the Boltzmann equation for a metal (on r2SCAN's electron-phonon coupling, with PBEsol's spin-orbit correction) predicts that Sc₄SbTe₃ [#139] has a r2SCAN electron mean free path at room temperature, including any spin-orbit correction of 4.4 nm, an intrinsic (phonon-limited) resistivity ρ at room temperature of 39.99 μΩ·cm, an electrical resistivity of a square nanowire 8 nm wide at room temperature (r2SCAN, with any SOC correction) of 42.0 μΩ·cm, a Drude relaxation time at room temperature (r2SCAN, with any spin-orbit correction) of 7.6 fs, a resistivity anisotropy ρ_max/ρ_min (r2SCAN, with any spin-orbit correction) of 2.16 and a r2SCAN electron-phonon resistivity at room temperature in the lowest-resistivity direction, including any SOC correction of 32.84 μΩ·cm. DFT-r2SCAN predicts that TaVO₅ [#85] has a Fröhlich α (electrons) of 2.34, a binding energy of the electron polaron of 194 meV, an electron effective mass including polaronic renormalisation of 2.0 m_0, a dimensionless Fröhlich hole–phonon coupling constant of 3.32, a hole-polaron binding energy Eb of 283 meV and an averaged LO-phonon energy ELO of 81 meV. DFT-PBEsol predicts that CoInO4 [P21/c] has a volume per atom of 10.5 A^3/atom. r2SCAN+rVV10 and r2SCAN predicts that Sr₂MgSbAs [#36] has a Raman shift of the strongest line of 137 1/cm, an area fraction of the most intense Raman line in per cent of 22, an absolute Raman efficiency of the dominant peak of 570 ×10⁻⁹ per cm per sr, a total Raman scattering efficiency of 2600 ×10⁻⁹ per cm per sr and an orientationally averaged clamped-ion permittivity of 7.99. PBEsol+DMFT at 600 K with a fixed double counting predicts that Ca8La4Ni3Ti6N18 [C2/m] (double counting: fixed, bands: pbesol, kelvin: 600) has a magnetic-ion contribution to the states at the poorer edge of the DMFT gap (0 if there is no gap or a wide band sets it) of 0.00 %. r2SCAN+U+rVV10 gives K₃NaMn₂Cl₉ [#164] a magnitude of the Mn quadrupole coupling constant of 4.27 MHz and a max. NQR freq. (Mn) of 1.28 MHz. r2SCAN with HSE06 band edges gives an YCu₂/GaN(101̄0) Schottky contact (remark: this method failed its lab check) a ΦBn of 0.85 eV and a ΦBp of 2.31 eV. DFT-r2SCAN gives SnCd₅Se₃TeS₂ [#8] (remark: doubtful: it includes the strain energy of another functional's geometry) a formation energy of -0.57 eV per atom. HISS predicts that the TiNbMo₅ (100) surface [#42] (7.9 Å slab) has a work function Φ of 3.66 eV. r2SCAN + spin-orbit coupling gives holes in Ba2PtZrO6 [Fm-3m] a Seebeck coefficient at room temperature and a carrier concentration of 1e+18 cm⁻³ of 701 uV/K, a Seebeck coefficient at room temperature and a carrier concentration of 1e+19 cm⁻³ of 503 uV/K, a Seebeck coefficient at room temperature and a carrier concentration of 1e+20 cm⁻³ of 307 uV/K and a Seebeck coefficient at room temperature and a carrier concentration of 1e+21 cm⁻³ of 132 uV/K. DFT-r2SCAN predicts that SrYAlS₄ [#11] has a per-atom electron population of the occupied Y(4d) states of 1.7, a per-atom electron population of the occupied Al(3p) states of 1.7, a per-atom electron population of the occupied S(3p) states of 4.9 and a band center ε_3p − E_VBM of occupied S states of -2.16 eV. DFT-r2SCAN gives Sr3Au2Zn9 [Immm] a Sr 4d partial density of states at the Fermi level per eV per Sr atom of 0.57, an Au 5d partial density of states at the Fermi level per eV per Au atom of 0.052 and a Zn 3d partial density of states at the Fermi level per eV per Zn atom of 0.005. DFT-r2SCAN gives Sr2AgZn4Sn3 [P-4m2] a DOS at the Fermi level (SOC included) of 0.30 per eV per atom. PBEsol+DMFT predicts that WNbSi₂ [#99] has a long-time d-shell moment in the paramagnet (maximum over sites) of 0.055 Bohr magnetons, a largest unscreened (instantaneous) d-shell local moment of 1.704 Bohr magnetons and a mass enhancement factor of 1.040. AM05 predicts that cubic antiperovskite Ba₃SnO has a calculated VBM–CBM gap of 0.00 eV. DFT-r2SCAN gives RbY₂CuS₄ [#63] (at a temperature of 600 K) an ω at 50% κph accumulation of 46 1/cm and an ω at 90% κph accumulation of 108 1/cm. SOGGA gives a neutral Ag vacancy in AgAuAl2O4 [P-6m2] (32-atom cell) a calculated largest energy gap near the Fermi level of 1.226 eV and a calculated E_LUMO − E_HOMO of 0.000 eV. DFT-r2SCAN gives Sm₂EuBeO₅ [#14] a spin splitting between the valence band edges of 3.66 eV and an energy separation between the spin-up and spin-down conduction band minima of 0.26 eV. r2SCAN+U gives Sr₂Mn(CO₃)F₅ [#14] a calculated Eg^dir of 1.68 eV. PET-MAD-S 1.6 (machine-learned potential) gives TiTaWAl [#47] a lowest zone-centre optic mode frequency (negative when imaginary) of 106.3 1/cm. DFT-r2SCAN gives the HoRu₂Si₂ (100) surface [#139] (4.1 Å slab) a work function Φ of 4.29 eV. DFT-r2SCAN predicts that Ba₃Ir₂O₉ [#167] has an antiferromagnetic-to-paramagnetic transition temperature of 138 K, a magnetic ordering temperature in the mean-field approximation of 295 K, a Curie-Weiss temperature θCW of -304 K, a width of the magnon spectrum of 57 meV, a highest magnon speed of 28 km s⁻¹ and a minimum spin-wave velocity of 13 km s⁻¹. DFT-HSE06 predicts that a vacancy in alpha-B (Wyck. 18h, x/a = 0.14, y/b = 0.86, z/c = 0.14) has a charge-state transition level (0/-1) referenced to the VBM of 0.50 eV, a charge-state transition level (0/-1) under the CBM of 1.61 eV, a charge-state transition level (-1/-2) referenced to the VBM of 1.61 eV and a charge-state transition level (-1/-2) under the CBM of 0.49 eV. DFT-r2SCAN gives HfNbSi [I4/mmm] an average net Bader charge per Hf atom of 1.40 e, an average net Bader charge per Nb atom of 0.40 e and an average net Bader charge per Si atom of -1.80 e. r2SCAN + spin-orbit coupling gives YInSe₂ [#166] (remark: The undoped crystal's own electrons and holes change the coefficient by 10 μV/K or more up to 10¹⁸ per cm³ at 900 K, and the second set's often at heavier doping and lower temperature too. Those values hang on the gap, and on giving electrons and holes the same relaxation time. r2SCAN usually makes a gap too narrow. HSE06 gives these bands a gap of 1.15 eV) an intrinsic Seebeck coefficient at 600 K with DOS scattering of 716 uV/K and an intrinsic Seebeck coefficient at 900 K with DOS scattering of 472 uV/K. r2SCAN + spin-orbit coupling gives SrFeGaP [P4/nmm] a magnetic anisotropy energy density of 0.27 MJ/m³ and a magnetic anisotropy energy (MAE) of 0.14 meV per magnetic atom. HISS gives Ba₃Zn₂O₅ [#71] a volume per atom of 16.6 A^3/atom. r2SCAN+rVV10 gives Sr₄As₂O [#139] a volume per atom of 27.1 A^3/atom. r2SCAN+rVV10 predicts that BiRhRuO₆ [#14] has a net spin moment of 0.00 μ_B/atom. r2SCAN+rVV10 predicts that Ba₃O₂Br₂ [#12] has a volume per atom of 29.6 A^3/atom. DFT-HSE06 predicts that Tl₂In₂SeS₃ [#42] has a calculated Eg^dir of 1.30 eV and a calculated band gap with SOC of 1.08 eV. Measurements on Tl2In2SeS3 (layered, TlInS2 structural analog, C2/c) find a smallest direct gap of 2.42 eV (300 K, optical transmission and reflection) and a band gap of 2.18 eV (300 K, optical transmission and reflection). MACE-MPA-0 (machine-learned potential) gives Ru3Ag2Co2 [C2/m] a volume per atom of 14.3 A^3/atom.